DFT results

In the lab, MgIn2S4 (Fd-3m) shows a volume of 21.80 Å³/atom (diffraction). When MgIn2S4 (I-42m) is calculated with r²SCAN+rVV10, the volume is 24.9 Å³ per atom.

When La<sub>2</sub>BiInO<sub>7</sub> (Imma) is calculated with r2SCAN, the rms displacement along one axis at 298 K (La) is 0.074 Å, the rms displacement along one axis at 298 K (Bi) is 0.056 Å, the rms displacement along one axis at 298 K (In) is 0.064 Å and the rms displacement along one axis at 298 K (O) is 0.084 Å.

We ran r²SCAN+rVV10 on a film of P6<sub>3</sub>/mmc BN(0001) on Fm-3m Cu(111) (remark: this method missed its lab check) and found that its electronic permittivity of the film along the normal is 2.73.

We ran r²SCAN+rVV10 on ZrInBi (I4/mmm) (remark: metallic, and in good metals electrons carry most of the heat) and found that its bulk over shear modulus is 2.90, its longitudinal sound speed is 3.47 km/s, its transverse sound speed is 1.69 km/s, its mean sound speed is 1.89 km/s, its Debye temperature is 192 K and its minimum lattice thermal conductivity is 0.44 W/(m K).